Calculated properties

We ran DFT (r2SCAN) on Nb<sub>12</sub>MoO<sub>33</sub> (P1, no. 1) and found that its 45 component of the elastic stiffness tensor in Voigt notation is 0.2 GPa, its 46 component of the elastic stiffness tensor in Voigt notation is -0.1 GPa and its 56 component of the elastic stiffness tensor in Voigt notation is 2.3 GPa.
When Ni<sub>2</sub>AuAl (P4/mmm, no. 123) (with the lattice vectors of Ni<sub>2</sub>AuGa) is calculated with DFT-PBEsol, the wavenumber of the lowest-lying optical phonon at the Brillouin zone centre (negative if imaginary) is 118.2 cm⁻¹.
We ran hybrid DFT (HSE06) on Ba3Sn2O7 (I4/mmm) and found that its calculated direct band gap is 3.87 eV.
We ran DFT (r2SCAN) on SrAu3Si (I4mm) and found that its shear modulus of elasticity is 20.2 GPa, its Young's modulus is 56.3 GPa, its Poisson's ratio is 0.40, its density is 11 g/cm^3, its bulk modulus −V(∂P/∂V) is 90.5 GPa and its A^U is 0.99.
We ran DFT (r2SCAN) on Pt<sub>2</sub>TiGe (Pmm2, no. 25) and found that its mean atomic volume is 16.9 A^3/atom.
We ran DFT (r2SCAN) on Rh<sub>2</sub>PdSn<sub>4</sub> (R-3m, no. 166) and found that its 11 component of the elastic stiffness tensor in Voigt notation is 160 GPa, its 12 component of the elastic stiffness tensor in Voigt notation is 112 GPa, its 13 component of the elastic stiffness tensor in Voigt notation is 90.6 GPa, its 33 component of the elastic stiffness tensor in Voigt notation is 194 GPa, its 44 component of the elastic stiffness tensor in Voigt notation is 63.8 GPa and its 14 component of the elastic stiffness tensor in Voigt notation is 2.1 GPa.
We ran r2SCAN + spin-orbit coupling on In2TiF8 (C2/m) and found that its valence-band spin-splitting energy is 0.00 meV, its valence-band spin-splitting constant is 0.00 eV Å, its CB spin splitting is 0.00 meV and its spin-splitting parameter α of the conduction band is 0.00 eV Å.
We ran hybrid DFT (HSE06) on conduction-band electrons in RbHoSe<sub>2</sub> (R-3m, no. 166) and found that its Seebeck coefficient (1e+18 cm⁻³ doping, 900 K) is -669 μV K⁻¹, its Seebeck coefficient (1e+19 cm⁻³ doping, 900 K) is -471 μV K⁻¹, its Seebeck coefficient (1e+20 cm⁻³ doping, 900 K) is -277 μV K⁻¹ and its Seebeck coefficient (1e+21 cm⁻³ doping, 900 K) is -111 μV K⁻¹.
When YSc<sub>4</sub>S<sub>5</sub> (Immm, no. 71) is calculated with DFT (r2SCAN), the 11 component of the elastic stiffness tensor in Voigt notation is 176 GPa, the 12 component of the elastic stiffness tensor in Voigt notation is 31.4 GPa, the 13 component of the elastic stiffness tensor in Voigt notation is 105 GPa, the 22 component of the elastic stiffness tensor in Voigt notation is 248 GPa, the 23 component of the elastic stiffness tensor in Voigt notation is 31.6 GPa and the 33 component of the elastic stiffness tensor in Voigt notation is 178 GPa.
When FeRu3Co2Ni2 (Fmm2) is calculated with DFT (r2SCAN), the net spin moment is 1.22 μB/atom.
We ran r2SCAN + spin-orbit coupling on holes in La2MgPtO6 (R-3) and found that its Seebeck coefficient (1e+18 cm⁻³ doping, 600 K) is 789 μV K⁻¹, its Seebeck coefficient (1e+19 cm⁻³ doping, 600 K) is 590 μV K⁻¹, its Seebeck coefficient (1e+20 cm⁻³ doping, 600 K) is 392 μV K⁻¹ and its Seebeck coefficient (1e+21 cm⁻³ doping, 600 K) is 195 μV K⁻¹.
When the Ta<sub>6</sub>S (01-1) surface (P-1, no. 2) (Ta termination above Ta and TaS) is calculated with DFT (r2SCAN), the electron work function is 3.78 eV.
We ran DFT (r2SCAN) on orthorhombic silver niobate (Pbcm, no. 57) and found that its calculated direct band gap is 2.13 eV. Experiment gives AgNbO3 (Pbcm) a band gap of 2.8 eV (polycrystal, UV-vis absorption).
We ran DFT (r2SCAN) on Ti8ON7 (Fm-3m) and found that its energy below which phonons contribute half of the electrical resistivity at 77 K is 25 meV.
We ran r2SCAN+U on CsBaPuBr<sub>6</sub> (P-31c, no. 163) and found that its onset of opposite-spin states below the top of the valence band is 1.20 eV and its opposite-spin conduction band edge above the CBM is 1.70 eV.
When BiZn<sub>2</sub>O<sub>2</sub>(PO<sub>4</sub>) (Pnma, no. 62) (temp. 300 K) is calculated with DFT (r2SCAN), the lattice heat conductivity is 2.7 W/mK, the isotopically pure lattice thermal conductivity is 2.7 W/mK, the lattice thermal conductivity at a grain size of 100 nm is 2.1 W/mK, the lattice thermal diffusivity is 1.1 mm²/s, the volumetric specific heat at constant volume is 2.49 MJ/(m³ K) and the C<sub>v</sub>-weighted anharmonic phonon linewidth as % of frequency is 3.9.